Computed values

In experiments on MgO (Fm-3m), the band gap is 7.8 eV (rock-salt, approximate). Within PBE+D3(BJ), rock-salt magnesium oxide is found to have a calculated largest energy gap near the Fermi level of 4.506 eV and a calculated HOMO-LUMO gap of 4.506 eV.

Within hybrid DFT (HSE06), antifluorite rubidium sulfide (space group Fm-3m) (at p = 8 GPa) is found to have a calculated minimum direct band gap of 4.119 eV.

demicheleite-(I) (BiSI) (space group Pnma) was studied in rev-vdW-DF2, where its magnetic moment per atom equals 0.00 Bohr magnetons per atom.

Within DFT-PBEsol, a nitrogen atom occupying an oxygen lattice site (N$_{O}$) (4-fold site) in monoclinic hafnium oxide (space group P2$_{1}$/c) (substituted fraction x = 1/16) is found to have a net μ$_{spin}$ per cell of 1 Bohr magnetons and a maximum atom-resolved spin moment of 0.503 Bohr magnetons.

Within PBE+D3(BJ), a sheet of InS (two layers, parallel, S over S) is found to have a bilayer binding energy of 0.177 J m-2.

When LiI (Fm-3m) at ambient pressure is measured, the volume is 27.00 Å³/atom (diffraction). Within DFT (r2SCAN), NaCl-type lithium iodide (at p = 1 GPa) is found to have a volume per atom of 25.9 Å^3/atom.

Within DFT-PBEsol, rhombohedral LiOsBe$_{3}$Si (space group R3m) is found to have a magnetic moment per atom of 0.00 Bohr magnetons per atom.

orthorhombic CsBi$_{2}$F$_{7}$ (space group Cmmm) was studied in PBEsol, harmonic, where its lowest Γ-point optical phonon frequency (PBEsol, negative if imaginary) equals -32 cm-1, its highest Γ-point phonon frequency without LO-TO splitting (PBEsol) equals 443 cm-1, its lowest phonon frequency at cell-doubling q-points (PBEsol, negative if imaginary) equals -39 cm-1, its GGA-PBEsol frequency of the leading phonon instability (negative, 0 if absent) equals -39 cm-1 and its maximum lattice vibrational frequency at the PBEsol level equals 484 cm-1.